Calculated properties

Experimentally, Zn2SrP2 (P-3m1) has a surface ionisation energy of 5 eV (powder, photoelectron yield spectroscopy). A (112̄0)-oriented surface of Zn₂SrP₂ [P3̄m1, trigonal] was studied in r2SCAN+rVV10, where its E_vac − E_VBM (semilocal DFT) equals 3.88 eV and its surface semilocal EA equals 2.83 eV.